{"formula": "SmAg2Zn", "sg": "C2/c", "xc": "DFT-PBEsol", "density of states within about 0.2 eV of the Fermi level [states/eV per atom]": 2.881, "spin polarisation near the Fermi level [%]": 84.52, "largest spin moment on one atom [μB]": 5.462}
{"formula": "triclinic C10H8F3LiN4O", "sg": "P-1", "xc": "hybrid DFT (HSE06)", "calculated least direct gap [eV]": 4.54, "calculated band gap with spin-orbit coupling [eV]": 4.52}
{"formula": "cubic Ni2Pd", "sg": "Fd-3m", "xc": "DFT (r2SCAN)", "colour CIELAB (L*)": 84, "colour CIELAB (a*)": -2, "colour CIELAB (b*)": -2, "colour CIELAB (C*)": 3}
{"formula": "portlandite (CaH2O2)", "xc": "revPBE", "isotropic shear modulus [GPa]": 11.8, "isotropic Young's modulus [GPa]": 27.9, "isotropic Poisson's ratio": 0.180, "elastic constant C11 [GPa]": 82.6, "elastic constant C12 [GPa]": 23.6, "elastic constant C13 [GPa]": 0.1, "expt.": "shear modulus 20.9 GPa (single crystal, Brillouin scattering), Young's modulus 51.4 GPa (single crystal, Brillouin scattering), Poisson's ratio 0.23 (single crystal, Brillouin scattering), C11 102.8 GPa (single crystal, Brillouin scattering), C12 32.1 GPa (single crystal, Brillouin scattering), C13 8.9 GPa (single crystal, Brillouin scattering)"}
{"formula": "Cu2Sb-type AlGeMn", "sg": "P4/nmm", "xc": "DFT (r2SCAN)", "remark": "metallic, and in good metals electrons carry most of the heat", "electronic thermal conductivity by Wiedemann Franz at 300 K (PBEsol) [W/(m K)]": 17, "bulk over shear modulus": 1.53, "longitudinal sound speed [km/s]": 5.98, "transverse sound speed [km/s]": 3.53, "mean sound speed [km/s]": 3.92, "Debye temperature [K]": 474, "minimum lattice thermal conductivity [W/(m K)]": 1.2}
{"formula": "rhombohedral AgCl6Na2Sc", "sg": "R-3", "xc": "M06-2X", "calculated band gap [eV]": 7.88}
{"formula": "CsCl-type RuV", "case": "(110) facet, 4.2 Å thick layer", "xc": "r2SCAN+SOC", "density of states within about 0.2 eV of the Fermi level [states/eV per atom]": 0.983}
{"formula": "cubic NTaTi3", "sg": "Pm-3m", "xc": "DFT (r2SCAN)", "mean Bader basin volume (Ti) [Å³]": 11.2, "mean Bader basin volume (Ta) [Å³]": 27.4, "mean Bader basin volume (N) [Å³]": 11.2}
{"formula": "orthorhombic Mg3MoN3", "sg": "Cmcm", "xc": "r2SCAN shifted to the HSE06 gap", "refractive index at long wavelengths": 4.86, "electronic permittivity": 23.7, "birefringence at long wavelengths": 3.786, "birefringence at 589 nm": 1.151, "onset of direct absorption at 1 per μm [eV]": 0.59}
{"formula": "W5Mn3", "sg": "I4/mmm", "xc": "DFT (LDA)", "density of states within about 0.2 eV of the Fermi level [states/eV per atom]": 1.151, "spin polarisation near the Fermi level [%]": 17.77, "largest spin moment on one atom [μB]": 0.546}
{"formula": "TlNi3ScHf3Te8", "sg": "P3m1", "xc": "DFT (r2SCAN)", "density [g/cm³]": 6.55, "energy above competing phases [meV/atom]": 54, "cohesive energy [eV/atom]": 4.42}
{"formula": "rhombohedral CoCuSrZn", "sg": "R3m", "xc": "DFT (LDA)", "net moment [μB per atom]": 0.10}